Simulation summary

crystal; space group; case; expt.; method; result
inverse perovskite Ba₃PbO; -; -; -; PBEsol; "lowest optical phonon at the zone centre (negative if imaginary) 40.76 cm⁻¹; mean linear thermal expansion coefficient at 300 K 15.76 10⁻⁶/K; mean Grüneisen parameter at 300 K 1.499; heat capacity at constant pressure at 300 K 123.85 J/(mol K); entropy at 298.15 K 246.35 J/(mol K)"
SrCaAuBi; F-43m; -; -; r2SCAN; "lowest optical phonon at the zone centre (negative if imaginary) 38.06 cm⁻¹; mean linear thermal expansion coefficient at 300 K 24.00 10⁻⁶/K; mean Grüneisen parameter at 300 K 2.194; heat capacity at constant pressure at 300 K 102.64 J/(mol K); entropy at 298.15 K 206.08 J/(mol K)"
Al4PAs2Sb; R3m; -; -; PBEsol; "lowest optical phonon at the zone centre (negative if imaginary) 46.37 cm⁻¹; mean linear thermal expansion coefficient at 300 K 4.018 10⁻⁶/K; mean Grüneisen parameter at 300 K 0.539; heat capacity at constant pressure at 300 K 176.40 J/(mol K); entropy at 298.15 K 219.12 J/(mol K)"
AlB₃P₃As; Pm, no. 6; -; -; PBEsol; "lowest optical phonon at the zone centre (negative if imaginary) 63.94 cm⁻¹; mean linear thermal expansion coefficient at 300 K 3.592 10⁻⁶/K; mean Grüneisen parameter at 300 K 0.672; heat capacity at constant pressure at 300 K 140.56 J/(mol K); entropy at 298.15 K 118.16 J/(mol K)"
MgPt₂Al; P4/mmm, no. 123; -; -; PBEsol; "lowest optical phonon at the zone centre (negative if imaginary) 88.49 cm⁻¹; mean linear thermal expansion coefficient at 300 K 11.09 10⁻⁶/K; mean Grüneisen parameter at 300 K 2.220; heat capacity at constant pressure at 300 K 94.20 J/(mol K); entropy at 298.15 K 128.20 J/(mol K)"
Ti₄BN₃; Pm3̄m, no. 221; -; -; PET-OMAD-S (machine-learned potential); "lowest optical phonon at the zone centre (negative if imaginary) 244.6 cm⁻¹; mean linear thermal expansion coefficient at 300 K 7.239 10⁻⁶/K; mean Grüneisen parameter at 300 K 1.749; heat capacity at constant pressure at 300 K 143.52 J/(mol K); entropy at 298.15 K 110.96 J/(mol K)"
MgRh₂Si; Fm3̄m, no. 225; -; -; PET-OMAD-S (machine-learned potential); "lowest optical phonon at the zone centre (negative if imaginary) 193.1 cm⁻¹; mean linear thermal expansion coefficient at 300 K 10.12 10⁻⁶/K; mean Grüneisen parameter at 300 K 2.048; heat capacity at constant pressure at 300 K 90.92 J/(mol K); entropy at 298.15 K 104.48 J/(mol K)"
cotunnite-type PbBr₂; Pnma, no. 62; -; heat capacity 80.1 J/(mol K) (298.15 K, evaluated compilation), standard entropy 161.5 J/(mol K) (298.15 K, evaluated compilation); r2SCAN; "lowest optical phonon at the zone centre (negative if imaginary) 16.94 cm⁻¹; mean linear thermal expansion coefficient at 300 K 30.92 10⁻⁶/K; mean Grüneisen parameter at 300 K 1.341; heat capacity at constant pressure at 300 K 76.56 J/(mol K); entropy at 298.15 K 159.27 J/(mol K)"
CaIn₂P₂; R3̄m, no. 166; -; -; PBEsol; "lowest optical phonon at the zone centre (negative if imaginary) 63.88 cm⁻¹; mean linear thermal expansion coefficient at 300 K 10.35 10⁻⁶/K; thermal expansion coefficient across the c axis at 300 K 9.269 10⁻⁶/K; thermal expansion coefficient along the c axis at 300 K 12.52 10⁻⁶/K; mean Grüneisen parameter at 300 K 1.154; heat capacity at constant pressure at 300 K 117.15 J/(mol K)"
Ga2AlBAs4; P-42m; -; -; r2SCAN; "lowest optical phonon at the zone centre (negative if imaginary) 92.13 cm⁻¹; mean linear thermal expansion coefficient at 300 K 5.541 10⁻⁶/K; mean Grüneisen parameter at 300 K 0.788; heat capacity at constant pressure at 300 K 175.36 J/(mol K); entropy at 298.15 K 216.00 J/(mol K)"
TiPtPd2; P4/mmm; -; -; PET-OMAD-S (machine-learned potential); "lowest optical phonon at the zone centre (negative if imaginary) 123.8 cm⁻¹; mean linear thermal expansion coefficient at 300 K 11.12 10⁻⁶/K; mean Grüneisen parameter at 300 K 2.488; heat capacity at constant pressure at 300 K 97.44 J/(mol K); entropy at 298.15 K 138.08 J/(mol K)"
GeSi₃; P2/m, no. 10; -; -; PET-OMAD-S (machine-learned potential); "lowest optical phonon at the zone centre (negative if imaginary) 74.70 cm⁻¹; mean linear thermal expansion coefficient at 300 K 3.237 10⁻⁶/K; mean Grüneisen parameter at 300 K 0.476; heat capacity at constant pressure at 300 K 83.68 J/(mol K); entropy at 298.15 K 91.20 J/(mol K)"
Cu₃SbS₄; P4̄3m, no. 215; -; Cu3SbS4 (I-42m): standard entropy 298 J/(mol K) (298 K, EMF); PBEsol; "lowest optical phonon at the zone centre (negative if imaginary) 73.04 cm⁻¹; mean linear thermal expansion coefficient at 300 K 7.932 10⁻⁶/K; mean Grüneisen parameter at 300 K 0.962; heat capacity at constant pressure at 300 K 186.48 J/(mol K); entropy at 298.15 K 264.72 J/(mol K)"
Zr₂N; R3̄m, no. 166; -; -; PET-OMAD-S (machine-learned potential); "lowest optical phonon at the zone centre (negative if imaginary) 163.9 cm⁻¹; mean linear thermal expansion coefficient at 300 K 4.392 10⁻⁶/K; mean Grüneisen parameter at 300 K 0.845; heat capacity at constant pressure at 300 K 63.03 J/(mol K); entropy at 298.15 K 71.25 J/(mol K)"
Y₄AsTe₃; Cmmm, no. 65; -; -; PBEsol; "lowest optical phonon at the zone centre (negative if imaginary) 51.00 cm⁻¹; mean linear thermal expansion coefficient at 300 K 11.70 10⁻⁶/K; mean Grüneisen parameter at 300 K 1.630; heat capacity at constant pressure at 300 K 198.32 J/(mol K); entropy at 298.15 K 316.72 J/(mol K)"
BeCd2S2Se; I-4m2; -; -; r2SCAN; "lowest optical phonon at the zone centre (negative if imaginary) 38.42 cm⁻¹; mean linear thermal expansion coefficient at 300 K 6.110 10⁻⁶/K; mean Grüneisen parameter at 300 K 0.724; heat capacity at constant pressure at 300 K 135.30 J/(mol K); entropy at 298.15 K 192.06 J/(mol K)"
WAlO4; C2/m; -; -; PBEsol; "lowest optical phonon at the zone centre (negative if imaginary) 155.7 cm⁻¹; mean linear thermal expansion coefficient at 300 K 3.672 10⁻⁶/K; mean Grüneisen parameter at 300 K 0.975; heat capacity at constant pressure at 300 K 103.80 J/(mol K); entropy at 298.15 K 83.10 J/(mol K)"
TiSiO₄; P2/c, no. 13; -; -; r2SCAN; "lowest optical phonon at the zone centre (negative if imaginary) 191.6 cm⁻¹; mean linear thermal expansion coefficient at 300 K 4.775 10⁻⁶/K; mean Grüneisen parameter at 300 K 1.296; heat capacity at constant pressure at 300 K 97.92 J/(mol K); entropy at 298.15 K 68.76 J/(mol K)"
HfSnO₄; P2₁/c, no. 14; -; -; PET-OMAD-S (machine-learned potential); "lowest optical phonon at the zone centre (negative if imaginary) 75.79 cm⁻¹; mean linear thermal expansion coefficient at 300 K 3.420 10⁻⁶/K; mean Grüneisen parameter at 300 K 0.775; heat capacity at constant pressure at 300 K 115.86 J/(mol K); entropy at 298.15 K 119.88 J/(mol K)"
Sc₂InYN₄; P2/m, no. 10; -; -; PET-OMAD-S (machine-learned potential); "lowest optical phonon at the zone centre (negative if imaginary) 116.5 cm⁻¹; mean linear thermal expansion coefficient at 300 K 9.425 10⁻⁶/K; mean Grüneisen parameter at 300 K 1.882; heat capacity at constant pressure at 300 K 163.52 J/(mol K); entropy at 298.15 K 156.96 J/(mol K)"
GaAlP₂; P2/m, no. 10; -; -; PET-OMAD-S (machine-learned potential); "lowest optical phonon at the zone centre (negative if imaginary) 63.06 cm⁻¹; mean linear thermal expansion coefficient at 300 K 4.746 10⁻⁶/K; mean Grüneisen parameter at 300 K 0.607; heat capacity at constant pressure at 300 K 85.92 J/(mol K); entropy at 298.15 K 99.24 J/(mol K)"
hcp Pb; P63/mmc; started as hcp; "Pb (Fm-3m): linear thermal expansion coefficient 29.3 10⁻⁶/K (milled), heat capacity 6.4 cal/(mol K) (298 K); Pb (fcc, Fm-3m): linear thermal expansion coefficient 29.3 10⁻⁶/K (293 K), Grüneisen parameter 2.65 (from thermal expansion, bulk modulus and heat capacity)"; PET-OMAD-S (machine-learned potential); "lowest optical phonon at the zone centre (negative if imaginary) 20.88 cm⁻¹; mean linear thermal expansion coefficient at 300 K 34.89 10⁻⁶/K; thermal expansion coefficient across the c axis at 300 K 36.06 10⁻⁶/K; thermal expansion coefficient along the c axis at 300 K 32.56 10⁻⁶/K; mean Grüneisen parameter at 300 K 3.008; heat capacity at constant pressure at 300 K 27.19 J/(mol K)"
In4AlP5; I-4m2; -; -; r2SCAN; "lowest optical phonon at the zone centre (negative if imaginary) 57.21 cm⁻¹; mean linear thermal expansion coefficient at 300 K 3.906 10⁻⁶/K; mean Grüneisen parameter at 300 K 0.567; heat capacity at constant pressure at 300 K 222.3 J/(mol K); entropy at 298.15 K 300.4 J/(mol K)"
InAl₂P₂Sb; Imm2, no. 44; -; -; PET-OMAD-S (machine-learned potential); "lowest optical phonon at the zone centre (negative if imaginary) 67.28 cm⁻¹; mean linear thermal expansion coefficient at 300 K 4.212 10⁻⁶/K; mean Grüneisen parameter at 300 K 0.543; heat capacity at constant pressure at 300 K 132.84 J/(mol K); entropy at 298.15 K 176.04 J/(mol K)"